First-principles data

## MnInMoF6 (space group P-31c, no. 163)
HSE06 hybrid DFT results
maximum absolute site-projected moment within Mn spheres: 4.30 μB
maximum absolute site-projected moment within Mo spheres: 1.77 μB

## Cs4(O2)6Cl (space group Im-3, no. 204)
HSE06 hybrid DFT results
maximum absolute site-projected moment within O spheres: 0.16 μB

## iron orthotitanate (space group C2/c, no. 15)
HSE06 hybrid DFT results
maximum absolute site-projected moment within Fe spheres: 3.45 μB
lab value: Fe2TiO4 (phase not stated): ordered moment = 4.2 μB (for Fe, 4.2 K)

## CaLaBiFeO6 (space group Pc, no. 7)
HSE06 hybrid DFT results
maximum absolute site-projected moment within Fe spheres: 3.96 μB
maximum absolute site-projected moment within Bi spheres: 0.11 μB

## CuTeCl6 (space group C2, no. 5)
HSE06 hybrid DFT results
maximum absolute site-projected moment within Cu spheres: 0.66 μB

## CsK2V3F12 (space group P-1, no. 2)
HSE06 hybrid DFT results
maximum absolute site-projected moment within V spheres: 1.53 μB

## Zn9Mn3(PO4)8 (space group P-1, no. 2)
HSE06 hybrid DFT results
maximum absolute site-projected moment within Mn spheres: 4.24 μB

## vanadyl molybdate (space group Cm, no. 8)
HSE06 hybrid DFT results
maximum absolute site-projected moment within V spheres: 0.38 μB
maximum absolute site-projected moment within Mo spheres: 0.27 μB
maximum absolute site-projected moment within O spheres: 0.14 μB
lab value: VMoO5 (P4/n): ordered moment = 0.41 μB (for V, 2 K, neutron powder diffraction)